Simulation summary

Q: What does r2SCAN give for Sr2InF7 (P21/c)?
A: The average volume per atom is 13.9 Å^3/atom.
In the lab, it shows a volume of 13.81 Å³/atom (diffraction).

Task: estimate the r2SCAN result for tetragonal intermetallic NbCuGa (No. 139).
Answer: average volume per atom 14.8 Å^3/atom

Q: What does HSE06 give for monoclinic rubidium lead iodide Rb₂PbI₄ (No. 12)?
A: The average volume per atom is 47.5 Å^3/atom.

Q: What does r2SCAN give for rhombohedral barium lanthanum gallium arsenide BaLa₂Ga₂As₄ (No. 166)?
A: The average volume per atom is 28.3 Å^3/atom.

Q: What does PBE+D3 give for monoclinic niobium triselenide (NbSe₃) (No. 11)?
A: The average volume per atom is 20.9 Å^3/atom.
Experimentally, it has a volume of 21.24 Å³/atom (diffraction).

Task: estimate the r2SCAN result for triclinic Cu₈Ti₁₅SbO₄₀ (No. 1).
Answer: average volume per atom 10.7 Å^3/atom

Q: What does MACE-MPA-0 (machine-learned potential) give for cubic intermetallic Co₇Cu (No. 225)?
A: The average volume per atom is 11.0 Å^3/atom.

Q: What does MACE-MPA-0+D3(BJ) (machine-learned potential) give for triclinic C₂₀H₁₇ClN₂O₄ (No. 1) (remark: doubtful: it relaxed to a cell whose proportions differ from the given one's by over 8%)?
A: The average volume per atom is 10.1 Å^3/atom.
As measured, it has a volume of 10.29 Å³/atom (296 K, diffraction).

Q: What does r2SCAN give for monoclinic barium rhodium antimonide Ba₄RhSb (No. 15)?
A: The average volume per atom is 41.9 Å^3/atom.

Task: estimate the r2SCAN result for TaMnPd6 (P4/mmm) (at 5 GPa).
Answer: average volume per atom 14.7 Å^3/atom

Task: estimate the PBEsol result for PbS (Amm2).
Answer: average volume per atom 28.7 Å^3/atom
Experimentally, PbS (Fm-3m) has a volume of 25.98 Å³/atom (200 K, diffraction).

Task: estimate the r2SCAN result for hexagonal Mg₃S₂Te (No. 186).
Answer: average volume per atom 25.9 Å^3/atom

Task: estimate the r2SCAN result for Ca2GaSbN4 (Pmn21).
Answer: average volume per atom 15.3 Å^3/atom

Q: What does B1WC give for SiO2 (P6322) (+2.4% uniaxial strain along [0001])?
A: The average volume per atom is 16.1 Å^3/atom.
In the lab, unstrained SiO2 (P3121) shows a volume of 12.62 Å³/atom (diffraction).

Task: estimate the r²SCAN+rVV10 result for rhombohedral distrontium nitride (Sr₂N) (No. 166).
Answer: average volume per atom 29.3 Å^3/atom

Q: What does r²SCAN+U give for cubic potassium uranium niobium oxide K₄UNb₃O₁₂ (No. 229)?
A: The average volume per atom is 13.6 Å^3/atom.

Task: estimate the r2SCAN result for Ti3In5 (P21/m).
Answer: average volume per atom 20.4 Å^3/atom

Task: estimate the r2SCAN result for trigonal Zn₃P₂S₈ (No. 164).
Answer: average volume per atom 21.7 Å^3/atom
When Zn3P2S8 (P-4n2) is measured, the volume is 21.31 Å³/atom (diffraction).

Task: estimate the r2SCAN result for tetragonal radium strontium titanium oxide RaSrTi₂O₆ (No. 107).
Answer: average volume per atom 12.9 Å^3/atom

Q: What does r²SCAN+rVV10 give for BiNb2O6F (Imma)?
A: The average volume per atom is 14.2 Å^3/atom.

Q: What does SevenNet-l3i5 (machine-learned potential) give for CoGe2 (I4/mcm)?
A: The average volume per atom is 14.3 Å^3/atom.

Q: What does BEEF-vdW give for triclinic BaPd(IO₃)₄ (No. 1)?
A: The average volume per atom is 18.5 Å^3/atom.
When it is measured, the volume is 16.60 Å³/atom (293 K, diffraction).

Task: estimate the r²SCAN+U result for monoclinic chromium(II) orthophosphate (Cr₃(PO₄)₂) (No. 14).
Answer: average volume per atom 11.8 Å^3/atom

Q: What does r2SCAN give for CuCd2InS4 (I-42m)?
A: The average volume per atom is 23.2 Å^3/atom.